Simulation summary

Calculations on the (001) surface plane of V2W5 (C2/m, #12) (t_film = 6.9 Å) with GGA-PBEsol yield a work function Φ of 4.0 eV.
With r2SCAN+SOC, we obtain for K2Se2 (P-62m, #189) (remark: The undoped crystal's own electrons and holes change the coefficient by 10 μV/K or more up to 10¹⁹ per cm³ at 900 K, and the second set's often at heavier doping and lower temperature too. Those values, of which some even have their sign reversed, hang on the gap, and on giving electrons and holes the same relaxation time. r2SCAN usually makes a gap too narrow. HSE06 gives these bands a gap of 1.54 eV) a Seebeck tensor component Saa at 600 K without doping of 185 uV/K, a Seebeck tensor component Saa at 900 K without doping of 186 uV/K, an intrinsic c-axis thermopower at 600 K of -712 uV/K and an intrinsic c-axis thermopower at 900 K of -538 uV/K.
Calculations on ordered Mg0.5Hg0.5SiP2 (I-4, #82) with r²SCAN (remark: signs depend on the cell's orientation) yield a r63 (ionic) of 0.42 pm/V, a r41 (ionic) of 0.26 pm/V, a r13 (ionic) of -0.10 pm/V and a r51 (ionic) of 0.01 pm/V.
With r²SCAN, we obtain for LaPd4CuSn2 (R-3m) an absorption cross section per particle volume (C_abs/V) for a small sphere immersed in water, 400 to 700 nm of 27 μm²/μm³ and an absorption cross section per particle volume (C_abs/V) for a small sphere immersed in water, 700 to 1350 nm of 4.5 μm²/μm³.
With r2SCAN+U, we obtain for InWO2 (C2/m, #12) a shortest W–O bond length of 2.13 angstrom and a shortest In–O bond length of 2.31 angstrom.
Calculations on HfPtNiAl (F-43m, #216) with GGA-PBEsol yield a minimum optical phonon frequency ω_min at the Γ point (imaginary modes negative) of 62.26 1/cm.
With HSE, we obtain for MgLaPd2Al (I-4m2, #119) a minimum optical phonon frequency ω_min at the Γ point (imaginary modes negative) of 83.98 1/cm.
With r²SCAN, we obtain for Nb5Rh6Pd (Immm, #71) a CIELAB lightness L* of 83, a color coordinate a* of 0.00, a CIE b* of 1 and a colour coordinate C* (CIELAB) of 1.
Calculations on Fe2Co3Ge (C2/m, #12) with PET-OMat-S (machine-learned potential) yield a mean atomic volume of 12 Å³ per atom.
Calculations on the Mössbauer signal from 99Ru nuclei in MnNiRuGe (F-43m, #216) with r²SCAN yield a Ru isomer shift δ (vs. Ru metal) of -0.42 mm/s and a nuclear quadrupole coupling constant of ruthenium of 0.00 mm/s.
Calculations on Hf4CuSi4 (C2/m, #12) with r2SCAN+rVV10 yield a theoretical density of 10.14 g cm⁻³, an energy relative to the most stable decomposition products of -9 meV per atom, an atomization energy per atom of 6.39 eV atom⁻¹ and a density of states at the Fermi level of 0.32 per eV per atom.
With GGA-PBEsol, we obtain for wurtzite BP (P63mc) a theoretical minimum direct band gap of 2.689 eV. As measured, BP (F-43m) has a smallest direct gap of 4.25 eV (film, photo- and electroreflectance).
With r²SCAN, we obtain for Ba2MgIn3 (Cm, #8) a mean interband ε″ (800–2500 nm) of 22.
With r²SCAN, we obtain for Sc2CrRu3 (P63/mmc, #194) an ωp of 2.94 eV, a root mean square (RMS) electron velocity on the Fermi surface of 2.48 ×10⁵ m/s, a ρ0λ product of 15.3 ×10⁻¹⁶ Ω m², an ωp,min of 2.59 eV, a Drude plasma energy (maximum over directions) of 3.11 eV and a ρλ product along the best axis of 14.5 ×10⁻¹⁶ Ω m².
Calculations on Cs2WF6 (P-3m1, #164) with r2SCAN+U yield a mean W spin moment together with the spin it induces in its surroundings of 2 μB.
Calculations on Na4BaP2 (R-3m) with GGA-PBEsol yield a minimum optical phonon frequency ω_min at the Γ point (imaginary modes negative) of 66.95 1/cm.
With r²SCAN, we obtain for LiBe2BO4 (Pmn21, #31) a bulk elastic modulus of 199 GPa.
With r²SCAN, we obtain for Ag2HgSnS3Se (Cm) (+2% uniaxial strain along [010]) a minimum optical phonon frequency ω_min at the Γ point (imaginary modes negative) of 18.42 1/cm.
Calculations on amorphous silicon-carbon (54 at.% Si and 46 at.% C, mass density 2.253 g cm⁻³) with r2SCAN+rVV10 (remark: a learned potential made the glass; this method failed its lab check; its conductivities tend to be low) yield a κAF at 100 K of 0.392 W/m·K, a κAF at 150 K of 0.600 W/m·K, a κAF at 200 K of 0.740 W/m·K, a κAF at 250 K of 0.833 W/m·K, a κAF at 400 K of 0.972 W/m·K and a κAF at 500 K of 1.01 W/m·K.
With r2SCAN+rVV10, we obtain for Mo3TiTe8 (C2/m, #12) (fixed Zr3TiTe8 cell) a magnetization M of 0.2 μB/atom.
Calculations on KNi2S2 (I4/mmm) with r²SCAN (remark: the magnetic order is undecided) yield a largest site-resolved magnetic moment of 1.11 μB, a spontaneous magnetization of 0.36 T, a Fermi-level spin polarization magnitude of 39 % and an E(lowest non-FM order) − E(FM) of 0.0 meV per magnetic atom.
Calculations on K2RuONCl5 (Pnma) with r²SCAN yield a dE_g/dP of -41.9 meV/GPa, a theoretical slope of Eg versus the natural logarithm of volume of 0.62 eV, a theoretical derivative of the smallest direct gap with respect to ln V of 0.59 eV and a bulk modulus under hydrostatic loading of 14.9 GPa.
Calculations on Ba3Au3O (C2/m, #12) with r²SCAN yield an enthalpy of formation of -1.3 eV atom⁻¹.
With r²SCAN, we obtain for CaAlB14 (Imma, #74) a Fermi-level DOS projected onto Ca 3d orbitals (per eV per Ca atom) of 0.18, a Fermi-level DOS projected onto Al 3p orbitals (per eV per Al atom) of 0.065 and a Fermi-level DOS projected onto B 2p orbitals (per eV per B atom) of 0.054.